In experiments on CrB2 (P6/mmm), the bulk modulus is 228 GPa. Within DFT-LDA, AlB2-type CrB2 in P6/mmm, No. 191 is found to have a bulk elastic modulus of 296 GPa.

tetragonal Sc5CoGa4 in P4/mmm, No. 123 was studied in r2SCAN meta-GGA, where its bulk elastic modulus equals 87 GPa.

Cd2HgS3 in Cmc21 was studied in HSE06 hybrid DFT, where its bulk elastic modulus equals 59 GPa.

tetragonal NbNiPt2 in I4/mmm, No. 139 was studied in r²SCAN+rVV10, where its bulk elastic modulus equals 272 GPa.

Within r2SCAN meta-GGA, Nd3Ni7B2 in P63/mmc is found to have a bulk elastic modulus of 135 GPa.

Within r²SCAN+rVV10, tetragonal NaCuIn2Te4 in I-4, No. 82 is found to have a bulk elastic modulus of 38 GPa.

NaAlSe2 in P-3m1 was studied in BEEF-vdW, where its bulk elastic modulus equals 49 GPa.

Within r²SCAN+rVV10, Ag2CuSbTe4 in I-42m is found to have a bulk elastic modulus of 49 GPa.

Within r²SCAN+U, monoclinic Pb2MoO4 in P2_1/c, No. 14 is found to have a bulk elastic modulus of 57 GPa.

SrCo2O3 in Cmmm was studied in CHGNet 0.3.0 (machine-learned potential) (remark: doubtful: it relaxed to a cell whose proportions differ from the given one's by over 8%), where its bulk elastic modulus equals 57 GPa.

Hg4S2SeTe in P3m1 was studied in Stillinger-Weber (force field), where its bulk elastic modulus equals 55 GPa.

monoclinic NiAuBi3 in P2_1/m, No. 11 was studied in r²SCAN+rVV10, where its bulk elastic modulus equals 60 GPa.

tetragonal Ni4Si in I4/m, No. 87 was studied in r2SCAN meta-GGA, where its bulk elastic modulus equals 238 GPa.

Within r²SCAN+rVV10, Rb2AuCd in Cmcm is found to have a bulk elastic modulus of 11 GPa.

hexagonal Hf3Al3C5 in P6_3/mmc, No. 194 was studied in r2SCAN meta-GGA, where its bulk elastic modulus equals 213 GPa.

monoclinic La2Mg3Ni2Zn in Cm, No. 8 was studied in r2SCAN meta-GGA, where its bulk elastic modulus equals 58 GPa.